1. SrAg$_{2}$SiSSe$_{3}$ (space group P1): MACE-MPA-0 (machine-learned potential) atomic volume 24 Å3/atom
2. PbSi$_{6}$CGe$_{6}$ (space group R3m): PBEsol atomic volume 21 Å3/atom
3. YAgSn$_{2}$ (space group P4/mmm): r2SCAN atomic volume 23 Å3/atom
4. copper monofluoride (space group Pnma): r2SCAN+U atomic volume 12 Å3/atom
5. GdIrO$_{3}$ (space group R-3): r2SCAN atomic volume 13 Å3/atom
6. V$_{12}$AsP$_{3}$ (space group Fm-3): SevenNet-0 (machine-learned potential) atomic volume 13 Å3/atom
7. KCu4P3 (space group R-3m): HSE06 atomic volume 18 Å3/atom
8. Ba$_{2}$AlGe$_{3}$ (space group Pmm2): r2SCAN atomic volume 28 Å3/atom
9. PbGe$_{3}$S$_{4}$ (space group Pm): r2SCAN+rVV10 atomic volume 22 Å3/atom
10. CsSnTeS$_{2}$ (space group P1): PET-OMat-S (machine-learned potential) atomic volume 39 Å3/atom
11. Rb$_{2}$InGaAs$_{2}$O (space group Cm), under 4 GPa pressure: HSE06 atomic volume 24 Å3/atom
12. Ag2AuGa (space group P4/mmm): r2SCAN atomic volume 17 Å3/atom
13. Ru$_{2}$Ir$_{2}$BeSi$_{2}$ (space group Pnma): r2SCAN atomic volume 12 Å3/atom
14. CrFeB$_{8}$ (space group P2$_{1}$/c): r2SCAN atomic volume 7 Å3/atom
15. bismuth tellurium iodide (space group P3m1): r2SCAN atomic volume 41 Å3/atom
16. Mg$_{2}$Ge$_{3}$ (space group Pnnm): PBEsol atomic volume 21 Å3/atom
17. SnGe$_{2}$Si$_{5}$ (space group Pmm2), -1.2% isotropic strain within the (100) plane: OFR2 atomic volume 22 Å3/atom
18. FeMn$_{4}$ (space group I4/m): r2SCAN (remark: not the ground state; doubtful) atomic volume 10 Å3/atom
19. PbZn15Ti16O48 (space group R3): r2SCANh atomic volume 10 Å3/atom
20. K$_{3}$AuSn$_{4}$ (space group Pmmn): HSE06 atomic volume 37 Å3/atom
21. Cu2CdSnSe3S (space group Cm): r2SCAN atomic volume 24 Å3/atom
22. CrNi6Sn (space group P4/mmm), -1% uniaxial strain along [001]: PBEsol atomic volume 11 Å3/atom
23. AgHg2GaTe4 (space group I-42m), +2.4% biaxial strain in the (001) plane: HSEsol atomic volume 32 Å3/atom
24. α-zirconium chloronitride: r2SCAN+rVV10 atomic volume 20 Å3/atom [expt.: ZrNCl (R-3m): volume = 17.29 Å³/atom (diffraction)]